Calculated properties

intermetallic VMnIr2 [P4/mmm] by PBEsol+DMFT → coefficient of the T-linear term in the electronic heat capacity 29.848 mJ/(mol K²)
TiWS2Te2 [P-6m2] by PBEsol+DMFT → coefficient of the T-linear term in the electronic heat capacity 6.522 mJ/(mol K²)
Zr3Fe [Cmcm], (100) surface, 4.9 Å film by PBEsol+DMFT → coefficient of the T-linear term in the electronic heat capacity 20.452 mJ/(mol K²)
intermetallic CoNiCd2 [P4/mmm] by PBEsol+DMFT → coefficient of the T-linear term in the electronic heat capacity 11.504 mJ/(mol K²)
intermetallic Au3Rh [Pm-3m] by PBEsol+DMFT → coefficient of the T-linear term in the electronic heat capacity 9.512 mJ/(mol K²)
nickel gold sulfide (Ni3AuS) [Pm-3m] by PBEsol+DMFT → coefficient of the T-linear term in the electronic heat capacity 27.145 mJ/(mol K²)
intermetallic Co2Ni2AgAl5 [P2/m] by PBEsol+DMFT → coefficient of the T-linear term in the electronic heat capacity 16.33 mJ/(mol K²)
barium copper sulfide (Ba2CuS3) [Immm] by PBEsol+DMFT → coefficient of the T-linear term in the electronic heat capacity 1.746 mJ/(mol K²)
intermetallic RhNi4 [I4/mmm], (0 0 1)-oriented surface, 8.7 Å film by PBEsol+DMFT → coefficient of the T-linear term in the electronic heat capacity 131.00 mJ/(mol K²)
intermetallic CaMg2Co [Cmcm] by PBEsol+DMFT → coefficient of the T-linear term in the electronic heat capacity 10.792 mJ/(mol K²)
scandium nickel rhodium boride (ScNiRh2B2) [Cccm] by PBEsol+DMFT → coefficient of the T-linear term in the electronic heat capacity 4.896 mJ/(mol K²)
intermetallic CrRu3 [P63/mmc] by PBEsol+DMFT → coefficient of the T-linear term in the electronic heat capacity 12.224 mJ/(mol K²)
intermetallic RuPdAl2 [P4/mmm] by PBEsol+DMFT → coefficient of the T-linear term in the electronic heat capacity 2.012 mJ/(mol K²)
ferrous sulfide (FeS) [P-6m2] by PBEsol+DMFT (remark: not the ground state) → coefficient of the T-linear term in the electronic heat capacity 45.30 mJ/(mol K²) [experiment: FeS (P4/nmm): Sommerfeld coefficient = 3.8 mJ/(mol K²) (from 0.4 to 15 K, from the heat capacity, on crystals)]
nickel lithium phosphide (Ni5LiP) [P4/mmm], +4.5% uniaxial strain along [110], other dimensions held by PBEsol+DMFT → coefficient of the T-linear term in the electronic heat capacity 30.282 mJ/(mol K²)
vanadium ruthenium gallium silicide (V4Ru8Ga3Si) [Pmmm] by PBEsol+DMFT → coefficient of the T-linear term in the electronic heat capacity 18.83 mJ/(mol K²)